When Ra2EuNbO6 (space group Fm-3m) is calculated with DFT-HSE06, the theoretical direct band gap is 3.63 eV. When HfSe2 (hafnium selenide) (space group P6_3/mmc) is calculated with MS2 (remark: doubtful: the gap is so narrow that the bands may be crossed or inverted), the theoretical minimum direct band gap is 0.918 eV. In experiments on HfSe2 (1T, P-3m1), the smallest direct gap is 2.02 eV (reflectivity). We ran DFT-PBEsol on BaPt2Zn3 intermetallic (space group P6/mmm) and found that its (ρλ)_ab is 20.62 10⁻¹⁶ Ω m², its ρλ product along [001] is 8.425 10⁻¹⁶ Ω m², its isotropic Poisson ratio (VRH) is 0.336, its longitudinal sound speed in the polycrystalline material is 3.731 km/s, its polycrystalline transverse sound velocity is 1.855 km/s and its Debye characteristic temperature from elastic data is 232.2 K. We ran PET-OMAD-S (machine-learned potential) on Heusler TiRu2Al and found that its softest optical mode frequency at q = 0 (negative if unstable) is 213.6 cm-1. We ran r2SCAN with spin–orbit coupling on valence-band holes in TiNiGe (titanium nickel germanide) (space group Pnma) (remark: The undoped crystal's own electrons and holes change the coefficient by 10 μV/K or more up to 10²¹ per cm³ at 300 K, up to 10²¹ at 600 K and up to 10²¹ at 900 K, and the second set's often at heavier doping and lower temperature too. Those values, of which some even have their sign reversed, hang on the overlap, and on giving electrons and holes the same relaxation time. HSE06 gives these bands no gap) and found that its S at carrier concentration 1e+18 cm⁻³ and T = 900 K is -34 μV/K, its S at carrier concentration 1e+19 cm⁻³ and T = 900 K is -34 μV/K, its S at carrier concentration 1e+20 cm⁻³ and T = 900 K is -30 μV/K and its S at carrier concentration 1e+21 cm⁻³ and T = 900 K is 10 μV/K. We ran DFT-r2SCAN on Mg14GaSi (magnesium gallium silicide) (space group Amm2) and found that its average Bader charge of Ga is -2.65 e and its average Bader charge of Si is -3.06 e. When TmCuB5O10 (space group Ibam) (300 K) is calculated with DFT-r2SCAN, the median vg of heat-carrying phonons along the κ_max direction is 2.9 km/s and the median lifetime of heat-carrying phonons along the direction of highest thermal conductivity is 4.3 ps. When ZnCo(PO4)(OH) (space group P-1) is calculated with r2SCAN+U, the main component Vzz of the EFG tensor at Zn is 6.85 ×10²¹ V/m², the EFG asymmetry parameter η at the Zn site is 0.60, the Zn quadrupolar coupling constant CQ (absolute value) is 20.2 MHz, the highest ν_NQR(Zn) is 5.71 MHz, the main component Vzz of the EFG tensor at H is 3.82 ×10²¹ V/m² and the EFG asymmetry parameter η at the H site is 0.04. When Ba3SnP3 (barium tin phosphide) (space group P2_1/c) is calculated with r2SCAN+rVV10, the elastic shear modulus is 22.7 GPa, the elastic modulus (E) is 57.8 GPa, the Poisson's ratio σ is 0.27, the crystallographic density Dx is 4.70 g/cm3, the B is 41.4 GPa and the universal anisotropy factor AU is 0.24. We ran DFT-r2SCAN on LuPdSn intermetallic (space group P-62m) and found that its stiffness matrix element C11 is 167 GPa, its stiffness matrix element C12 is 61.8 GPa, its stiffness matrix element C13 is 105 GPa, its stiffness matrix element C33 is 102 GPa and its stiffness matrix element C44 is 64.9 GPa. We ran r2SCAN+D4 on As substituting for Se (site 1 of 4) in In3Se2S (space group P3m1) (1 in 12) and found that its theoretical HOMO-LUMO energy gap ΔEHL is 0.000 eV. When La6TeS12 (space group R-3) is calculated with PET-OMat-S (machine-learned potential), the softest optical mode frequency at q = 0 (negative if unstable) is 55.83 cm-1. When the (10-10) surface of h-ZrRuP (space group P-62m) (ending in Zr over P) is calculated with DFT-r2SCAN, the directionally averaged tensile surface stress is 3.2 N/m. When ordered ZnTe0.5S0.5 (space group P-4m2) is calculated with DFT-r2SCAN (remark: without LO-TO splitting), the highest phonon wavenumber at q = 0 (without LO–TO splitting) is 263 cm-1. When holes in γ-PdCl2 (space group P21/c) is calculated with HSE06 with spin–orbit coupling, the S at carrier concentration 1e+18 cm⁻³ and T = 300 K is 549 μV/K, the S at carrier concentration 1e+19 cm⁻³ and T = 300 K is 352 μV/K, the S at carrier concentration 1e+20 cm⁻³ and T = 300 K is 168 μV/K and the S at carrier concentration 1e+21 cm⁻³ and T = 300 K is 69 μV/K. When Ba2BiMnS5 (space group Cmc21) is calculated with r2SCAN+rVV10, the magnetic transition temperature from mean-field theory (MFT) is 130 K and the paramagnetic Curie temperature θp is -40 K. We ran DFT-r2SCAN on Ca(HSeO3)2·H2O (space group P-1) (300 K) and found that its κ-weighted median phonon speed is 2.2 km/s and its median relaxation time τ of the heat carriers is 6.2 ps. We ran r2SCAN+rVV10 on TaSe3 (tantalum selenide) (space group P2_1/m) and found that its theoretical band gap in the presence of spin-orbit coupling is 0.00 eV. Experiment gives TaSe3 (P21/m) a band gap of 0 eV (a metal, no gap). We ran a hybrid's calculation of manganese's light (HSE06 ΔSCF on r2SCAN+U's structure, scaled to measurement) on double perovskite Ba2MgTeO6 (ion: Mn2+) and found that its Mn²⁺ emission energy is 2.171 eV. We ran DFT-r2SCAN on BaNiCuGa intermetallic (space group R3m) and found that its electronic density of states at the Fermi level N(EF) is 0.71 per eV per atom. When LaZn5(0001) deposited on Nb2GaC(0001) is calculated with r2SCAN+rVV10, the W_sep is 4.27 J m⁻², the shortest film–substrate distance is 2.74 Å and the contact potential difference is -0.08 eV. We ran DFT-r2SCAN on Mn5Si3 (space group I4mm) and found that its Mn 3d PDOS at EF (states/eV/Mn atom) is 0.79 and its Si 3p PDOS at EF (states/eV/Si atom) is 0.16. When the (1 1 0) facet of La5Tl3 intermetallic (space group I4/mcm) (top layer La2Tl2, then 2 La and, on the other side, top layer 2 La, then Tl) is calculated with DFT-r2SCAN, the mean surface energy γ is 0.92 J m⁻² and the mean tensile surface stress averaged over in-plane directions is 0.7 N/m. We ran r2SCAN and HSE06 on Cu2VO3(PO4) (space group Cm) and found that its stiffness matrix element C11 is 56.2 GPa, its stiffness matrix element C12 is 29.9 GPa, its stiffness matrix element C13 is 53.1 GPa, its stiffness matrix element C22 is 212 GPa, its stiffness matrix element C23 is 93.0 GPa and its stiffness matrix element C33 is 167 GPa. We ran DFT-r2SCAN on TmZn3 intermetallic (space group Pnma) and found that its interband contribution to ε2 at 0.5 eV is 66, its interband contribution to ε2 at 0.75 eV is 40, its interband contribution to ε2 at 1 eV is 40, its interband contribution to ε2 at 1.25 eV is 32, its interband contribution to ε2 at 1.5 eV is 31 and its interband contribution to ε2 at 2 eV is 20. We ran DFT-HSE06 on the W-O pair (W_Hf–O_i) in baddeleyite-type HfO2 (remark: W_Hf–O_i(+2) is lower with its parts further apart) and found that its total magnetic moment in charge state +2 is 0 μB. We ran DFT-r2SCAN on Pr3Si2O7Cl3 (space group P2_1) (remark: 4f levels left out) and found that its theoretical rate of change of the minimum vertical gap with the natural logarithm of volume is -2.28 eV and its B is 91.0 GPa. When La3BiO7 (space group Cmcm) is calculated with DFT-r2SCAN, the ε∞ is 4.59, the ionic contribution to the dielectric constant is 17.3, the refraction index is 2.14, the birefringence is 0.024, the electronic zero-frequency reflectivity R(0) is 0.132 and the electronic dipole polarizability is 22.9 Å³ per formula unit. When V6Ge5 (vanadium germanide) (space group Ibam) is calculated with DFT-r2SCAN, the V 3d PDOS at EF (states/eV/V atom) is 0.87, the Ge 4s PDOS at EF (states/eV/Ge atom) is 0.014 and the Ge 4p PDOS at EF (states/eV/Ge atom) is 0.076. We ran r2SCAN+rVV10 with HSE06 band edges on a Li substitutional on Cd (Li_Cd) in ordered Mg0.2Cd0.8S (space group I-4) and found that its zero-phonon line energy E_ZPL for capture of an electron by the defect with charge 0 is 2.10 eV, its reorganization energy for electron capture by the q = 0 defect is 0.59 eV, its average phonon energy for electron capture in charge state 0 is 22 meV, its lower bound on the Huang–Rhys factor S for electron capture in charge state 0 is 26.9, its classical energy barrier to non-radiative electron capture by the defect in charge state 0 is 0.95 eV and its peak photon energy emitted if electron capture by the 0 charge state is radiative is 1.50 eV. When Co4MnSe8 (cobalt manganese selenide) (space group F-43m) (600 K) is calculated with DFT-r2SCAN, the Λ_median of heat-carrying phonons is 40 nm, the κ-weighted median phonon speed is 2.1 km/s and the median relaxation time τ of the heat carriers is 19 ps. We ran r2SCAN+U+rVV10, by a search for non-collinear orders on CuSiO3 (space group Pmma) and found that its net moment μ_net with unconstrained spin directions is 0.00 μB per formula unit.